evGW@r2SCAN gives Ba2Br5ClInTl in P1 a theoretical Eg (direct) of 6.064 eV. r2SCAN with spin–orbit coupling predicts that electron carriers in Ag3O4P in Pmn2_1 (remark: The undoped crystal's own electrons and holes change the coefficient by 10 μV/K or more up to 10¹⁸ per cm³ at 600 K and up to 10¹⁹ at 900 K, and the second set's often at heavier doping and lower temperature too. Those values hang on the gap, and on giving electrons and holes the same relaxation time. r2SCAN usually makes a gap too narrow. HSE06 gives these bands a gap of 1.85 eV) has a Seebeck coefficient S at T = 300 K and doping concentration 1e+18 cm⁻³ of -381 uV/K, a Seebeck coefficient S at T = 300 K and doping concentration 1e+19 cm⁻³ of -193 uV/K and a Seebeck coefficient S at T = 300 K and doping concentration 1e+20 cm⁻³ of -59 uV/K. r2SCAN+rVV10 predicts that C19H15NO5 in P-1 has an energy above the convex hull of 233 meV per atom, an atomization energy per atom of 5.24 eV atom⁻¹ and a crystallographic density Dx of 1.49 g/cc. DFT-HSE06 gives ZnAs2 in P21/c a theoretical minimum direct energy gap of 0.92 eV and a theoretical fundamental gap including spin–orbit effects of 0.90 eV. As measured, ZnAs2 (P21/c) has a band gap of 0.9 eV (298 K) and a band gap of 1.05 eV (monoclinic, exciton optical spectroscopy). DFT-PBEsol gives Bi6Ga5In in P3m1 (-2% biaxial strain in the (0001) plane) (remark: without LO-TO splitting) a highest optical phonon frequency at Γ of 182 cm⁻¹. r2SCAN shifted to the HSE06 gap gives LaO4Sb in P2_1/c an energy at which direct absorption first reaches 1 per micrometre of 5.45 eV, a theoretical E_onset − Eg of 0.48 eV, an energy at which direct absorption first reaches 10 per micrometre of 5.98 eV, a linear absorption coefficient (direct transitions, 589 nm) of 0.00 per μm and a theoretical maximum power conversion efficiency of a 0.5 μm thick solar cell from direct absorption of 0.0 %. DFT-r2SCAN gives the (0001) surface of SrAlGeH in P3m1 (remark: may be polar) a surface energy of 0.79 J m⁻². r2SCAN+rVV10 gives C9H3BCl4F2N2 in P-1 a C–H nearest-neighbor distance of 1.08 angstrom, a C–N nearest-neighbor distance of 1.34 angstrom, a B–F nearest-neighbor distance of 1.38 angstrom, a nearest-neighbour spacing d(C–C) of 1.38 angstrom and a C–Cl nearest-neighbor distance of 1.68 angstrom.